Calculated properties

Task: estimate the r²SCAN with spin–orbit coupling result for ordered CdTe0.5Se0.5 (P3m1) (remark: The undoped crystal's own electrons and holes change the coefficient by 10 μV/K or more up to 10¹⁸ per cm³ at 600 K and up to 10¹⁹ at 900 K, and the second set's often at heavier doping and lower temperature too. Those values, of which some even have their sign reversed, hang on the gap, and on giving electrons and holes the same relaxation time. r2SCAN usually makes a gap too narrow. HSE06 gives these bands a gap of 0.78 eV).
Answer: intrinsic carrier density at 300 K 5.1e+14 per cm³, intrinsic carrier density at 600 K 1.2e+17 per cm³ and intrinsic carrier density at 900 K 1.1e+18 per cm³

Task: estimate the rVV10 result for CH2ClI (Pna21) (-0.5% biaxial strain in the (001) plane).
Answer: atomic volume 19.1 A^3/atom
In experiments on unstrained CH2ClI (Pna21), the volume is 20.71 Å³/atom (180 K, diffraction).

Task: estimate the MACE-MPA-0 (machine-learned potential) result for Co2 La2 Pb1 Si1 (P4mm).
Answer: lowest optical-branch frequency at the BZ center (negative for an imaginary mode) 63.03 cm^-1

Q: What does r²SCAN+U give for ZnMnO2 (I-42d)?
A: The first-neighbor distance r(Zn–O) is 1.97 Å and the first-neighbor distance r(Mn–O) is 2.05 Å.

Task: estimate the r²SCAN+rVV10 result for InN(0001)A [P63mc] deposited on KInTe2(110) [I4/mcm].
Answer: work of separation 0.929 J/m², shortest interatomic distance across the interface 2.66 Å and dipole-induced potential shift at the interface 1.02 eV

Q: What does r²SCAN give for C2 In1 V4 Zn1 (P-6m2)?
A: The imaginary dielectric function ε2 (interband only) at 3 eV is 16 and the imaginary dielectric function ε2 (interband only) at 5 eV is 13.

Q: What does PBEsol+DMFT give for Cu1 O4 Sr2 Zn1 (P4/mmm) (+2% biaxial strain in the (001) plane, other dimensions held)?
A: The maximum dynamically screened moment of a d shell in the paramagnetic state is 0.717 Bohr magnetons and the largest instantaneous d-electron local moment is 0.908 Bohr magnetons.

Q: What does r²SCAN with spin–orbit coupling give for C37H28O4 (I-4)?
A: The valence-band spin splitting is 0.00 meV and the spin splitting ΔCB is 0.00 meV.